Computed values

Crystal & Symmetry & Case & measured & Theory & Remark & Result \\
\hline
Ba2LaGaTe5 & Cmc21 & - & - & r²SCAN+rVV10 & - & mean Bader charge (Ba) 1.42 e; mean Bader charge (La) 1.73 e; mean Bader charge (Ga) 0.64 e; mean Bader charge (Te) -1.04 e \\
AuRuLa4 & C2/c, #15 & - & - & r2SCAN & - & resistivity times mean free path along worst axis 34.1 ×10⁻¹⁶ Ω m²; spin polarisation of current -5 % \\
URbOSe2 & P2_1/m, #11 & - & - & r²SCAN+rVV10 & - & electron mass (along b) 8.1 m_e \\
B5PAs2Sb2 & I-4m2, #119 & - & - & WC & - & mean electron mass 0.47 electron masses \\
CuLa3GeS7 & P6_3, #173 & at a temperature of 300 K & - & r2SCAN & - & lattice thermal conductivity (a) 2.2 W/(m K); lattice thermal conductivity (b) 2.2 W/(m K); lattice thermal conductivity (c) 3.0 W/(m K) \\
Ga6InP4As3 & R3m, #160 & - & - & PBEsol & - & volume 21.9 Å³ per atom \\
AlCs9O4 & I4/mcm, #140 & - & - & r²SCAN+rVV10 & - & quadrupole coupling size (O) 0.571 MHz; highest NQR line (O) 0.155 MHz \\
RuCa4O6 & R-3c, #167 & (01-12) slab, terminated by a half-occupied layer of Ca, with O beneath & - & r2SCAN & The ionisation energy lies outside the usual range, so it may be wrong & surface energy 1.46 J/m² \\
amorphous La2Si2O7 & - & interstitial F, mean over sites, Fermi level at the valence band's top, against F2 molecules & - & r2SCAN & the same calculation in HSE06 failed its lab check; a learned potential made the glass & formation energy (charge 0) -1.90 eV; formation energy (charge -1) -1.53 eV \\
zincblende GaSb & - & - & shear modulus 34.2 GPa (isotropic average of measured elastic constants), Young's modulus 85 GPa (polycrystal, 298 K) & r²SCAN+rVV10 & - & shear modulus 35 GPa; Young's modulus 87 GPa \\
a-Al2O3–SiO2–B2O3–P2O5 (33.1 mol% Al2O3, 42.5 mol% SiO2, 14.2 mol% B2O3, 10.2 mol% P2O5) & - & - & - & r2SCAN & a learned potential made the glass & static dielectric constant 4.949 \\
VCr2Mn & F-43m & (110) surface, 4.0 Å film & - & SevenNet-l3i5 (machine-learned potential) & - & surface energy 3.20 J/m² \\
GaPt6Sr2Ge & C2/m, #12 & - & - & r2SCAN & - & electrons per atom (filled shells, Pt 5d) 9.2; band centre from the Fermi level (filled shells, Pt 5d) -2.99 eV; electrons per atom (filled shells, Ga 4s) 1.3; band centre from the Fermi level (filled shells, Ga 4s) -7.17 eV; electrons per atom (filled shells, Ga 4p) 2.4; band centre from the Fermi level (filled shells, Ga 4p) -3.37 eV \\
Na6VI8 & Fm-3m & - & - & r²SCAN+U+rVV10 shifted to the HSE06 gap & - & refractive index at long wavelengths 1.84; electronic permittivity 3.39; refractive index at 589 nm 1.88; Abbe number 29; onset of direct absorption at 1 per μm 4.86 eV; computed onset above band gap 0.82 eV \\
MnLiTl2H6 & P-3m1, #164 & at 2 GPa & - & PBEsol & - & net moment 0.20 μB per atom \\
TaPd3 on AlAs(001) & - & - & - & r²SCAN with HSE06 band edges & this method failed its lab check & electron barrier 0.78 eV; hole barrier 1.21 eV \\
AlBaSi5O2N7 & P1, #1 & - & - & r2SCAN & - & computed band gap 4.48 eV \\
HgP2 & Pna21 & at 300 K & - & r2SCAN & - & cubic forces at classical thermal displacements percent of harmonic 18; four phonon percent of heat carrying phonons scattering 17; tunnelling percent of conductivity 3 \\
ZnTi2N & Cmcm, #63 & - & - & r2SCAN & metallic, and in good metals electrons carry most of the heat & bulk over shear modulus 1.48; longitudinal sound speed 7.36 km/s; transverse sound speed 4.39 km/s; mean sound speed 4.86 km/s; Debye temperature 622 K; minimum lattice thermal conductivity 1.7 W/(m K) \\
PbCs6S4 & P6_3mc, #186 & - & - & r²SCAN with spin–orbit coupling & - & r2SCAN gap with the coupling 2.03 eV \\
AgZn6Al & P4/mmm & - & - & r2SCAN & - & interband ε2 (3 eV) 11; interband ε2 (5 eV) 2.2 \\
CoIr & P4/mmm & - & - & r2SCAN & - & electrons per atom (filled shells, Co 3d) 7.6; band centre from the Fermi level (filled shells, Co 3d) -2.94 eV; electrons per atom (filled shells, Ir 5d) 8.0; band centre from the Fermi level (filled shells, Ir 5d) -3.58 eV \\
Fe2(NH3)10OCl4·8NH3 & P-1 & - & - & HSE06 & - & computed band gap 3.99 eV \\
Zn6Mg5 & Cmmm, #65 & - & - & r2SCAN & - & bulk modulus 60 GPa \\
GaMnSc2 & P4/mmm, #123 & - & - & PBEsol & - & volume 16.9 Å³ per atom \\
SnBeAg2Se4 & I-42m, #121 & - & - & Boltzmann equation in r²SCAN+rVV10 & - & share of the lattice thermal conductivity that is tunnelling between modes at 300 K by the Boltzmann equation in r2SCAN 15.65 %; ratio of the best direction's lattice thermal conductivity to the worst's at 300 K by the Boltzmann equation in r2SCAN 1.57; lattice thermal conductivity in its worst direction at 300 K by the Boltzmann equation in r2SCAN 0.67 W/(m K); mean width of the phonons, as a share of their frequency, at 300 K by the Boltzmann equation in r2SCAN 5.80 %; mean lattice thermal conductivity at 300 K by the Boltzmann equation in r2SCAN 0.93 W/(m K); mean lattice thermal conductivity in r2SCAN with dispersion forces at 300 K in grains of 20 nm 0.628 W/(m K) \\
Gd5Mg3 & P4/mmm & - & - & r2SCAN & - & interband ε2 (3 eV) 9.0; interband ε2 (5 eV) 4.6 \\
IrRu2O6 & P-3m1, #164 & (0001) slab, 8.2 Å thick layer & - & HSE06 & - & work function 5.57 eV \\
La4As3Se & I4/mmm, #139 & - & - & r²SCAN+rVV10 & - & unscreened plasma energy of free electrons 3.23 eV; least unscreened plasma energy over polarisations 3.11 eV; lowest plasmon 1.04 eV; width of clear window above plasmon 0.39 eV; sunlight absorbed by an opaque piece 66 %; daylight through a 10 nm film 49 % \\
Pt3CoFe2 & P4/mmm, #123 & - & - & HSE06 & - & density of states within about 0.4 eV of the Fermi level 0.411 states/eV per atom; spin polarisation near the Fermi level -50.18 %; largest spin moment on one atom 3.539 μB \\
Ta2Rh2GaSb & I-42d & - & - & r²SCAN with spin–orbit coupling & The undoped crystal's own electrons and holes change the coefficient by 10 μV/K or more up to 10¹⁹ per cm³ at 900 K, and the second set's often at heavier doping and lower temperature too. Those values, of which some even have their sign reversed, hang on the gap, and on giving electrons and holes the same relaxation time. HSE06 gives these bands a gap of 1.27 eV & undoped conductivity over relaxation time (a, 600 K) 0.0015 ×10¹⁸ per Ω m s; undoped conductivity over relaxation time (a, 900 K) 0.056 ×10¹⁸ per Ω m s; undoped conductivity over relaxation time (c, 600 K) 0.00074 ×10¹⁸ per Ω m s; undoped conductivity over relaxation time (c, 900 K) 0.030 ×10¹⁸ per Ω m s \\
Cs4Y3USe8 & R-3m & - & - & r²SCAN+rVV10 & - & magnetisation 0.067 T \\